Within r2SCAN, Ga-alloyed Pd2Al (Ga site fraction 4/8 on the Al sublattice) is found to have a volume change on forming from the elements of -8.45 %, a heat of formation of -0.7456 eV/atom and an energy above competing phases of 0.0006 eV/atom.

Within r2SCAN, harmonic, SnGe2O6 (space group C2/c, No. 15) is found to have a ratio of the lowest phonon gap's upper edge to its lower (1 if there is no gap) by r2SCAN of 1.02, a zero-point energy by r2SCAN of 76.4 meV per atom and a vibrational entropy at 298 K by r2SCAN of 168.3 J/(mol K).

Within PBEsol+DMFT, ScNi (space group Pm-3m, No. 221) is found to have an electronic heat capacity coefficient γ of 2.942 mJ/(mol K²).

Within PBEsol+DMFT at 600 K with a fixed double counting, paramagnetic, palladium monotelluride (space group P42/mmc, No. 131) (double counting: fixed, bands: pbesol, kelvin: 600) is found to have a paramagnet's gap by DMFT of 0.0 eV, a mass enhancement by DMFT of 1.00, an electronic heat capacity coefficient γ by DMFT, per formula unit of 0.7 mJ/(mol K²), a paramagnet's largest lasting local moment along one axis by DMFT of 0.02 μB and a largest instantaneous local moment along one axis by DMFT of 0.71 μB. When PdTe (P63/mmc) is measured, the band gap is 0 eV (a metal, no gap) and the Sommerfeld coefficient is 6.3 mJ/(mol K²) (below 10 K, from the heat capacity, on a polycrystal).